First-principles data

r2SCAN+SOC gives ordered Ba$_{0.75}$Ca$_{0.25}$ [Cmmm] a mean atomic volume of 58.9 Å³/atom.

r2SCAN gives Co$_8$CuZr$_3$ [R$\bar{3}$m] a mean atomic volume of 13.4 Å³/atom.

r2SCAN+rVV10 gives Al$_2$Ir$_3$Ta [P4/mmm] (pressure: 5 GPa) a mean atomic volume of 13.9 Å³/atom.

HSE06+D3 gives CaTi2O4-type magnesium chromite a mean atomic volume of 9.1 Å³/atom. In the lab, MgCr2O4 (Fd-3m) shows a volume of 10.33 Å³/atom (diffraction).

r2SCAN predicts that BMo$_3$N$_5$ [P1] has a mean atomic volume of 11.7 Å³/atom.

r2SCAN predicts that Mg$_2$O$_5$Sc$_2$ [P6$_3$/mmc] has a mean atomic volume of 12.2 Å³/atom.

r2SCAN+D3(BJ) gives C$_8$H$_8$OS$_2$ [P$\bar{1}$] (under biaxial strain of +0.5% in the (001) plane) a mean atomic volume of 10.3 Å³/atom. Experimentally, unstrained C8H8OS2 (P-1) has a volume of 10.56 Å³/atom (123 K, diffraction).

r2SCAN predicts that CeLu3Ru3 [R3m] has a mean atomic volume of 20.7 Å³/atom.

PBEsol predicts that PdPtSb$_2$ [P$\bar{3}$m1] has a mean atomic volume of 20.4 Å³/atom.

LDA gives silicon diselenide [Ibam] (pressure: 4 GPa) a mean atomic volume of 22.4 Å³/atom. Experimentally, SiSe2 (Ibam) at ambient pressure has a volume of 28.25 Å³/atom (diffraction).

r2SCAN gives C$_3$Co$_2$FeLu$_3$ [P$\bar{4}$m2] a mean atomic volume of 14.4 Å³/atom.

r2SCAN predicts that BaMg$_2$S$_3$ [P$\bar{3}$m1] has a mean atomic volume of 22.0 Å³/atom.

HISS predicts that Mg2Pt9Ir [P4/mmm] (remark: doubtful) has a mean atomic volume of 15.0 Å³/atom.

r2SCAN+U predicts that GeNi$_2$O$_6$Pb [R3] has a mean atomic volume of 10.7 Å³/atom.

HSE06+D3(BJ) predicts that C14H6Br2O2 [P-1] (at 2 GPa) has a mean atomic volume of 10.4 Å³/atom. Measurements on C14H6Br2O2 (P-1) at ambient pressure find a volume of 11.91 Å³/atom (100 K, diffraction).

r2SCAN+D3(BJ) gives AsSc$_5$Te$_4$ [Immm] a mean atomic volume of 24.0 Å³/atom.

r2SCAN+U gives CrF$_6$In$_2$Zn [I4/mmm] a mean atomic volume of 14.7 Å³/atom.

r2SCAN predicts that Na2InAlSe4 [I-4] has a mean atomic volume of 28.2 Å³/atom.

r2SCAN+D3(BJ) predicts that VZrPtS6 [P3m1] has a mean atomic volume of 19.6 Å³/atom.

HSE03 gives Rh$_3$Ti [Pm$\bar{3}$m] (-3% uniaxial deformation along [111]) a mean atomic volume of 13.6 Å³/atom. In experiments on unstrained Rh3Ti (Pm-3m), the volume is 13.96 Å³/atom (diffraction).

r2SCAN gives YMg4S5 [I4/mmm] a mean atomic volume of 18.6 Å³/atom.

r2SCAN+rVV10 gives Rb5AuOBr2 [Cmcm] a mean atomic volume of 34.4 Å³/atom.

PBEsol+D3(BJ) predicts that K2NaGaH6 [Fm-3m] has a mean atomic volume of 12.3 Å³/atom.

rigid-ion Morse (force field) gives CaIrO3-type magnesium metagermanate (under biaxial strain of +0.5% in the (001) plane) a mean atomic volume of 9.5 Å³/atom. In experiments on unstrained MgGeO3 (C2/c), the volume is 10.88 Å³/atom (293 K, diffraction).